DFT results

Compound, Symmetry, Case, Functional, Remark, Result, experiment
tetragonal Y₂AsN, "P4/mmm, #123", at 2.5 GPa, DFT-LDA, -, lowest zone-centre optic mode frequency (negative when imaginary) -157.1 cm⁻¹, -
rhombohedral Ge₃N₂, "R3̄m, #166", -, PET-OMat-S (machine-learned potential), -, lowest zone-centre optic mode frequency (negative when imaginary) -149.4 cm⁻¹, -
tetragonal Al₄Zn₃Ca, "P4/mmm, #123", -, PET-MAD-S 1.6 (machine-learned potential), -, lowest zone-centre optic mode frequency (negative when imaginary) 81.58 cm⁻¹, -
cubic Be₄Se₃O, "P4̄3m, #215", -, r2SCAN meta-GGA, -, lowest zone-centre optic mode frequency (negative when imaginary) 154.7 cm⁻¹; one-third of the trace of the high-frequency dielectric tensor 5.487; long-wavelength refractive index n∞ averaged over polarisation directions 2.342; birefringence (ne − no) 0.000, -
orthorhombic Al₂GaYN₄, "Pmm2, #25", +2.4% [010] uniaxial strain, r2SCAN meta-GGA, -, lowest zone-centre optic mode frequency (negative when imaginary) 136.7 cm⁻¹; one-third of the trace of the high-frequency dielectric tensor 5.434; long-wavelength refractive index n∞ averaged over polarisation directions 2.331, -
1T-HfS₂, -, -, r2SCAN+D3(BJ), -, "lowest zone-centre optic mode frequency (negative when imaginary) 157.9 cm⁻¹; mean phonon thermal conductivity κph at a temperature of 300 K 13.69 W/m-K; κph(300 K) perpendicular to the c axis 19.12 W/m-K; κL,c(300 K) 2.842 W/m-K; κl,avg (300 K, no isotope scattering) 13.79 W/m-K", -
orthorhombic Pt₃Cs₂Se₄, "Fmmm, #69", -, DFT (PBEsol), -, lowest zone-centre optic mode frequency (negative when imaginary) 43.78 cm⁻¹, -
2H-SnS₂, "P3̄m1, #164", +2.25% [11̄00]/[0001] shear strain, r2SCAN+D3(BJ), -, "lowest zone-centre optic mode frequency (negative when imaginary) 207.2 cm⁻¹; mean phonon thermal conductivity κph at a temperature of 300 K 11.53 W/m-K; κph(300 K) perpendicular to the c axis 16.23 W/m-K; κl,avg (300 K, no isotope scattering) 11.78 W/m-K", "SnS2 (P-3m1): thermal conductivity 3.45 W/(m K) (nanostructure, 16 nm, in the basal plane, 295 K, microfabricated thermoelectric measurement platform)"
rhombohedral Rb₃TeO₃F₃, "R3, #146", in the Cs₃TeO₃F₃ lattice, r2SCAN+D4, -, lowest zone-centre optic mode frequency (negative when imaginary) 54.19 cm⁻¹; one-third of the trace of the high-frequency dielectric tensor 2.264; long-wavelength refractive index n∞ averaged over polarisation directions 1.505; birefringence (ne − no) -0.015, -
trigonal PtSn₂Se₆, "P3̄1m, #162", (0001) in-plane biaxial strain of -0.75%, rVV10, -, lowest zone-centre optic mode frequency (negative when imaginary) 46.43 cm⁻¹, -
tetragonal VAgBaKSe₄, "I4̄, #82", -, r2SCAN meta-GGA, -, lowest zone-centre optic mode frequency (negative when imaginary) 24.80 cm⁻¹, -
monoclinic Mn₂Zn₂S₃Te, "Pm, #6", -, MACE-MPA-0 (machine-learned potential), -, lowest zone-centre optic mode frequency (negative when imaginary) -58.53 cm⁻¹, -
InGa3AlAs2Sb3, Cm, at 1.5 GPa, r2SCAN meta-GGA, -, lowest zone-centre optic mode frequency (negative when imaginary) 40.35 cm⁻¹, -
monoclinic Sr₂N₂Cl, "C2/c, #15", (001) in-plane biaxial strain of -2%, r2SCAN meta-GGA, -, lowest zone-centre optic mode frequency (negative when imaginary) 86.92 cm⁻¹, -
rhombohedral Pd₃Pt, "R3̄m, #166", -, r2SCAN meta-GGA, -, lowest zone-centre optic mode frequency (negative when imaginary) 54.53 cm⁻¹, -
monoclinic GaAlIn₂P₂Sb₂, "Cm, #8", (010) in-plane biaxial strain of -2.4%, HSE06 hybrid DFT, -, lowest zone-centre optic mode frequency (negative when imaginary) 43.70 cm⁻¹, -
tetragonal CuSrAsF, "P4/nmm, #129", -, DFT (PBEsol), -, lowest zone-centre optic mode frequency (negative when imaginary) 53.07 cm⁻¹, -
tetragonal VTlCs₂Se₄, "I4̄2m, #121", -0.75% [110] uniaxial strain, MACE-MPA-0+D3(BJ) (machine-learned potential), -, lowest zone-centre optic mode frequency (negative when imaginary) 26.18 cm⁻¹, -
trigonal In₂Ni₂Sb, "P3̄m1, #164", -, r2SCAN meta-GGA, -, lowest zone-centre optic mode frequency (negative when imaginary) 81.81 cm⁻¹, -
AgAlPbO4, I-4, -, MACE-MPA-0 (machine-learned potential), -, lowest zone-centre optic mode frequency (negative when imaginary) 35.87 cm⁻¹, -
Heusler GaNi₂V, -, -, HSE06 hybrid DFT, -, lowest zone-centre optic mode frequency (negative when imaginary) 153.0 cm⁻¹, -
hexagonal VTa₂N₃, "P6₃/mmc, #194", -, DFT (PBEsol), -, lowest zone-centre optic mode frequency (negative when imaginary) 76.16 cm⁻¹; ab-plane electron-phonon resistivity at 300 K 38.73 uOhm cm; c-axis electron-phonon resistivity at 300 K 48.05 uOhm cm; λ 0.466; electronic mean free path ℓ at 300 K 4.690 nm, -
tetragonal VLaNaO₄, "P4/nmm, #129", -1.5% [001] uniaxial strain, DFT (PBEsol), not the ground state, lowest zone-centre optic mode frequency (negative when imaginary) 69.94 cm⁻¹, -
rhombohedral CdPb₃S₂Se₂, "R3m, #160", -, r2SCAN meta-GGA, -, lowest zone-centre optic mode frequency (negative when imaginary) 36.49 cm⁻¹, -
W2GaC, R3m, "+2.4% biaxial strain in the (0001) plane, other dimensions held", DFT (PBEsol), -, lowest zone-centre optic mode frequency (negative when imaginary) 98.43 cm⁻¹, -
TiWS2Te2, P-6m2, -1% uniaxial strain along [11-20], r2SCAN+rVV10, -, lowest zone-centre optic mode frequency (negative when imaginary) 27.13 cm⁻¹, -
cubic Bi₃Ga₄N, "Pm3̄m, #221", -, BEEF-vdW, -, lowest zone-centre optic mode frequency (negative when imaginary) -255.6 cm⁻¹, -
monoclinic Al₅CuCo, "Cm, #8", -, DFT (PBEsol), -, lowest zone-centre optic mode frequency (negative when imaginary) 96.24 cm⁻¹; λ 0.452; electronic mean free path ℓ at 300 K 6.727 nm, -
rhombohedral Pd₂LaMg, "R3̄m, #166", -, SevenNet-0 (machine-learned potential), -, lowest zone-centre optic mode frequency (negative when imaginary) 76.56 cm⁻¹, -
tetragonal Li₂NaBrI₂, "I4/mmm, #139", at 2 GPa, r2SCAN meta-GGA, -, lowest zone-centre optic mode frequency (negative when imaginary) 50.49 cm⁻¹; one-third of the trace of the high-frequency dielectric tensor 3.567; long-wavelength refractive index n∞ averaged over polarisation directions 1.889; birefringence (ne − no) -0.021, -
cubic SnAg₄Mg, "F4̄3m, #216", -, HSE06 hybrid DFT, -, lowest zone-centre optic mode frequency (negative when imaginary) -44.92 cm⁻¹, -
Cs2TeI6, Fm-3m, -, r2SCAN meta-GGA, -, lowest zone-centre optic mode frequency (negative when imaginary) 12.91 cm⁻¹; one-third of the trace of the high-frequency dielectric tensor 4.795; long-wavelength refractive index n∞ averaged over polarisation directions 2.190; birefringence (ne − no) 0.000, -